At the r2SCAN level, Zr2Rh2Ga (space group Immm) shows a gallium electric field gradient (Vzz) of 11.2 ×10²¹ V/m², an asymmetry parameter of the electric field gradient at Ga of 0.77, a modulus of the gallium nuclear quadrupole coupling e²Qq/h of 46.2 MHz and a highest nuclear quadrupole resonance frequency of gallium of 25.3 MHz.
According to r2SCAN, ScPS (space group Pnma) has a formation energy per atom of -1.51 eV atom⁻¹.
According to r2SCAN, MgIrGa (space group I212121) has a net magnetization of 0.00 μB/atom.
According to r2SCAN, Sc2Co3Zn (space group P63/mmc) has an unscreened plasma energy of the conduction electrons of 3.23 eV, a minimum Drude plasma frequency over polarization directions of 2.88 eV, a position of the lowest plasmon resonance of 13.86 eV, a plasmonic FOM (−Re ε/Im ε) at 633 nm of 0.22, a solar energy absorption of an opaque layer of 39 % and a visible light transmittance of a 10 nm film of 21 %.
At the r2SCAN level, Yb2Pd2Cd (space group P4/mbm) shows a volume-normalised absorption cross-section of a small spherical particle in water over 400–700 nm of 27 μm²/μm³ and a volume-normalised absorption cross-section of a small spherical particle in water over 700–1350 nm of 5.2 μm²/μm³.
According to r2SCAN, LiAg2NbSe4 (space group P-42m) has a frequency of the lowest Γ-point optical mode (negative values denote imaginary frequencies) of 46.99 cm^-1.
According to DD-RSH-CAM, interstitial hydrogen (H_{i}) in GeAsSe (space group Pnna) has a transition level (1+/1−) above Ev of 1.88 eV and a transition level (1+/1−) below Ec of 0.68 eV.
According to r2SCAN, Sr2NiPd2 (space group Immm) has an occupation n_3d per Ni atom of 9.0, an occupied Ni 3d band centre relative to EF of -1.09 eV, an occupation n_4d per Pd atom of 9.6 and an occupied Pd 4d band centre relative to EF of -2.96 eV.
According to r2SCAN, Nb4InC2Bi (space group P-6m2) has a bismuth electric field gradient (Vzz) of -39.2 ×10²¹ V/m², an asymmetry parameter of the electric field gradient at Bi of 0.00, a modulus of the bismuth nuclear quadrupole coupling e²Qq/h of 400 MHz and a highest nuclear quadrupole resonance frequency of bismuth of 66.6 MHz.
Measurements on CeRhIn5 (P4/mmm) find an ordered moment of 0.75 μB (for Ce). According to revPBE+D3, CeRhIn5 (space group P4/mmm) has a spin magnetic moment of Ce of 0.69 μ_B.
According to HSE06 + spin-orbit coupling, hole transport in Ba3ZrTi2O9 (space group P-3m1) has a peak thermoelectric power factor per relaxation time at 300 K of 36 ×10¹⁰ W/(m K² s), a peak thermoelectric power factor per relaxation time at 600 K of 61 ×10¹⁰ W/(m K² s) and a peak thermoelectric power factor per relaxation time at 900 K of 74 ×10¹⁰ W/(m K² s).
At the r²SCAN+rVV10 level, recoil-free γ-ray resonance absorption by tin-119 in RbSn2VBr8 (space group P-1) shows an isomeric shift of Sn referred to CaSnO3 or SnO2 of 3.92 mm/s, a quadrupole splitting ΔEQ of Sn of 0.68 mm/s, a tin electric field gradient (Vzz) of -8.14 ×10²¹ V/m² and an asymmetry parameter of the electric field gradient at Sn of 0.21.
At the r²SCAN+SOC level, NiMo (space group Pm-3m) shows a mean density of states in a window of roughly ±0.2 eV centred on EF of 1.473 states/eV per atom.
In experiments on HgCr2Se4 (Fd-3m), the ordered moment is 3 μB (for Cr, 2 K, saturation magnetization per Cr ion). At the revPBE level, HgCr2Se4 (space group Fd-3m) shows a spin magnetic moment of Cr of 2.90 μ_B.
According to r²SCAN with HSE06 band edges, interstitial C in B-Ta2O5 (space group C2/c) has a zero-phonon transition energy for hole capture by the q = 0 defect of 2.93 eV, a Franck-Condon shift dFC for capture of a hole by a center of charge 0 of 1.52 eV, an Eem (radiative h⁺ capture, initial charge 0) of 1.41 eV and a 300 K emission peak width (FWHM) for capture of a VBM hole by the 0 charge state of 0.85 eV.
According to HSE06+BSE, HfPd2O6 (space group P-31m) has a spectral position of the lowest-energy bright exciton of 2.549 eV.